Simulation summary

[r²SCAN+rVV10] EuRuB in P4/nmm: Ru quadrupolar coupling constant CQ (absolute value) = 190 MHz, highest zero-field quadrupole resonance frequency of the Ru nuclei = 56.9 MHz, electric field gradient (EFG) Vzz at boron nuclei = 1.61 ×10²¹ V/m², B-site field-gradient asymmetry parameter = 0.00, B quadrupolar coupling constant CQ (absolute value) = 1.58 MHz, highest zero-field quadrupole resonance frequency of the B nuclei = 0.792 MHz
[r²SCAN] tetragonal AgCu2TiS4 in I-42m: S quadrupolar coupling constant CQ (absolute value) = 6.31 MHz, highest zero-field quadrupole resonance frequency of the S nuclei = 3.16 MHz
[r²SCAN] wurtzite GaN in P63mc: N quadrupolar coupling constant CQ (absolute value) = 0.040 MHz, highest zero-field quadrupole resonance frequency of the N nuclei = 0.030 MHz [expt.: GaN (P63mc): quadrupole coupling 0.0241 MHz (for N, for ¹⁴N, at 296 K, on a film)]
[r²SCAN] trigonal CaAlTeO6 in P-31c: O quadrupolar coupling constant CQ (absolute value) = 5.17 MHz, highest zero-field quadrupole resonance frequency of the O nuclei = 1.50 MHz
[r²SCAN+U] orthorhombic In2VF4 in Pbam: V quadrupolar coupling constant CQ (absolute value) = 2.69 MHz, highest zero-field quadrupole resonance frequency of the V nuclei = 0.523 MHz
[r²SCAN] rhombohedral Ca4HfTa3N8 in R-3m: Ta quadrupolar coupling constant CQ (absolute value) = 315 MHz, highest zero-field quadrupole resonance frequency of the Ta nuclei = 67.4 MHz
[r²SCAN] tetragonal Mg2Au3In in P4/mmm: In quadrupolar coupling constant CQ (absolute value) = 87.9 MHz, highest zero-field quadrupole resonance frequency of the In nuclei = 14.6 MHz
[r²SCAN+U] Sr3CrSb2O9 in P-3m1: Sb quadrupolar coupling constant CQ (absolute value) = 18.6 MHz, highest zero-field quadrupole resonance frequency of the Sb nuclei = 5.58 MHz
[r²SCAN+rVV10] monoclinic Rb2ZnBiH in P21/m: Bi quadrupolar coupling constant CQ (absolute value) = 288 MHz, highest zero-field quadrupole resonance frequency of the Bi nuclei = 47.1 MHz, electric field gradient (EFG) Vzz at hydrogen nuclei = 0.61 ×10²¹ V/m², H-site field-gradient asymmetry parameter = 0.08, H quadrupolar coupling constant CQ (absolute value) = 0.042 MHz, highest zero-field quadrupole resonance frequency of the H nuclei = 0.033 MHz
[r²SCAN+rVV10] Ca4AsTe2Br in P2/m: Br quadrupolar coupling constant CQ (absolute value) = 30.1 MHz, highest zero-field quadrupole resonance frequency of the Br nuclei = 15.9 MHz
[r²SCAN] Zr4GaGe in P4/mcc: Ga quadrupolar coupling constant CQ (absolute value) = 29.0 MHz, highest zero-field quadrupole resonance frequency of the Ga nuclei = 14.5 MHz, electric field gradient (EFG) Vzz at germanium nuclei = 13.7 ×10²¹ V/m², Ge-site field-gradient asymmetry parameter = 0.00, Ge quadrupolar coupling constant CQ (absolute value) = 65.1 MHz, highest zero-field quadrupole resonance frequency of the Ge nuclei = 10.8 MHz
[r²SCAN+rVV10] trigonal AgHg2PaI6 in P-3m1: I quadrupolar coupling constant CQ (absolute value) = 262 MHz, highest zero-field quadrupole resonance frequency of the I nuclei = 71.9 MHz
[r²SCAN+rVV10] monoclinic InSAt in P21/c: S quadrupolar coupling constant CQ (absolute value) = 11.8 MHz, highest zero-field quadrupole resonance frequency of the S nuclei = 6.22 MHz, electric field gradient (EFG) Vzz at astatine nuclei = 136 ×10²¹ V/m², At-site field-gradient asymmetry parameter = 0.07
[r²SCAN] orthorhombic Zr2TiIn3 in Cmmm: Ti quadrupolar coupling constant CQ (absolute value) = 12.0 MHz, highest zero-field quadrupole resonance frequency of the Ti nuclei = 2.53 MHz
[r²SCAN] tetragonal BaZnAlGe2 in I-4m2: Zn quadrupolar coupling constant CQ (absolute value) = 1.23 MHz, highest zero-field quadrupole resonance frequency of the Zn nuclei = 0.369 MHz, electric field gradient (EFG) Vzz at aluminum nuclei = -0.16 ×10²¹ V/m², Al-site field-gradient asymmetry parameter = 0.00, Al quadrupolar coupling constant CQ (absolute value) = 0.554 MHz, highest zero-field quadrupole resonance frequency of the Al nuclei = 0.166 MHz
[r²SCAN] tetragonal Hf2TiInC in P4/mmm: Ti quadrupolar coupling constant CQ (absolute value) = 73.0 MHz, highest zero-field quadrupole resonance frequency of the Ti nuclei = 15.6 MHz, electric field gradient (EFG) Vzz at indium nuclei = -2.70 ×10²¹ V/m², In-site field-gradient asymmetry parameter = 0.00, In quadrupolar coupling constant CQ (absolute value) = 50.3 MHz, highest zero-field quadrupole resonance frequency of the In nuclei = 8.39 MHz
[r²SCAN+rVV10] tetragonal KBiSnBr6 in P42nm: Bi quadrupolar coupling constant CQ (absolute value) = 48.7 MHz, highest zero-field quadrupole resonance frequency of the Bi nuclei = 7.55 MHz, electric field gradient (EFG) Vzz at tin nuclei = -2.24 ×10²¹ V/m², Sn-site field-gradient asymmetry parameter = 0.76
[r²SCAN] tetragonal HfCuSiAs in P4/nmm: Cu quadrupolar coupling constant CQ (absolute value) = 9.03 MHz, highest zero-field quadrupole resonance frequency of the Cu nuclei = 4.52 MHz, electric field gradient (EFG) Vzz at silicon nuclei = -5.27 ×10²¹ V/m², Si-site field-gradient asymmetry parameter = 0.00, electric field gradient (EFG) Vzz at arsenic nuclei = 11.2 ×10²¹ V/m², As-site field-gradient asymmetry parameter = 0.00
[r²SCAN+rVV10] orthorhombic Ba2SrS3 in Immm: Sr quadrupolar coupling constant CQ (absolute value) = 16.2 MHz, highest zero-field quadrupole resonance frequency of the Sr nuclei = 2.58 MHz
[r²SCAN+rVV10] monoclinic Rb2K3NaBr6 in C2/m: Na quadrupolar coupling constant CQ (absolute value) = 0.368 MHz, highest zero-field quadrupole resonance frequency of the Na nuclei = 0.190 MHz
[r²SCAN] orthorhombic Sr3Pd2Cu2Ge4 in Immm: Cu quadrupolar coupling constant CQ (absolute value) = 30.7 MHz, highest zero-field quadrupole resonance frequency of the Cu nuclei = 16.1 MHz
[r²SCAN+rVV10] monoclinic In2UCl4F2 in C2/m: Cl quadrupolar coupling constant CQ (absolute value) = 8.86 MHz, highest zero-field quadrupole resonance frequency of the Cl nuclei = 4.78 MHz, electric field gradient (EFG) Vzz at fluorine nuclei = 3.61 ×10²¹ V/m², F-site field-gradient asymmetry parameter = 0.22
[r²SCAN] trigonal ScTiSnC in P-3m1: Ti quadrupolar coupling constant CQ (absolute value) = 8.34 MHz, highest zero-field quadrupole resonance frequency of the Ti nuclei = 1.79 MHz, electric field gradient (EFG) Vzz at tin nuclei = -33.1 ×10²¹ V/m², Sn-site field-gradient asymmetry parameter = 0.00
[r²SCAN+rVV10] cubic Cs2KZrCl6 in Fm-3m: K quadrupolar coupling constant CQ (absolute value) = 0.192 MHz, highest zero-field quadrupole resonance frequency of the K nuclei = 0.096 MHz, electric field gradient (EFG) Vzz at zirconium nuclei = -11.4 ×10²¹ V/m², Zr-site field-gradient asymmetry parameter = 0.00, Zr quadrupolar coupling constant CQ (absolute value) = 48.4 MHz, highest zero-field quadrupole resonance frequency of the Zr nuclei = 14.5 MHz
[r²SCAN] tetragonal CaAgGa2Al in I-4m2: Al quadrupolar coupling constant CQ (absolute value) = 3.64 MHz, highest zero-field quadrupole resonance frequency of the Al nuclei = 1.09 MHz
[r²SCAN+U] trigonal NaCaPuBr6 in P-31c: Ca quadrupolar coupling constant CQ (absolute value) = 0.360 MHz, highest zero-field quadrupole resonance frequency of the Ca nuclei = 0.077 MHz, electric field gradient (EFG) Vzz at bromine nuclei = -10.5 ×10²¹ V/m², Br-site field-gradient asymmetry parameter = 0.48, Br quadrupolar coupling constant CQ (absolute value) = 78.2 MHz, highest zero-field quadrupole resonance frequency of the Br nuclei = 40.6 MHz
[r²SCAN] orthorhombic CsK4GaO4 in Pbca: Ga quadrupolar coupling constant CQ (absolute value) = 2.30 MHz, highest zero-field quadrupole resonance frequency of the Ga nuclei = 1.27 MHz
[r²SCAN] monoclinic Zr2NiAs in P21/m: As quadrupolar coupling constant CQ (absolute value) = 12.8 MHz, highest zero-field quadrupole resonance frequency of the As nuclei = 7.25 MHz
[r²SCAN+rVV10] Hg2SbBr in Pmma: Br quadrupolar coupling constant CQ (absolute value) = 133 MHz, highest zero-field quadrupole resonance frequency of the Br nuclei = 66.5 MHz
[r²SCAN+U] monoclinic Ba3Mn2TaO9 in C2/m: Ta quadrupolar coupling constant CQ (absolute value) = 1425 MHz, highest zero-field quadrupole resonance frequency of the Ta nuclei = 305 MHz
[r²SCAN] ScCo2Ge2 in I4/mmm: Co quadrupolar coupling constant CQ (absolute value) = 15.0 MHz, highest zero-field quadrupole resonance frequency of the Co nuclei = 3.22 MHz, electric field gradient (EFG) Vzz at germanium nuclei = 4.92 ×10²¹ V/m², Ge-site field-gradient asymmetry parameter = 0.00, Ge quadrupolar coupling constant CQ (absolute value) = 23.3 MHz, highest zero-field quadrupole resonance frequency of the Ge nuclei = 3.88 MHz
[r²SCAN+U+rVV10] monoclinic RbSrTiBr6 in Cc: Sr quadrupolar coupling constant CQ (absolute value) = 18.9 MHz, highest zero-field quadrupole resonance frequency of the Sr nuclei = 3.13 MHz, electric field gradient (EFG) Vzz at titanium nuclei = 8.65 ×10²¹ V/m², Ti-site field-gradient asymmetry parameter = 0.10, Ti quadrupolar coupling constant CQ (absolute value) = 51.7 MHz, highest zero-field quadrupole resonance frequency of the Ti nuclei = 11.1 MHz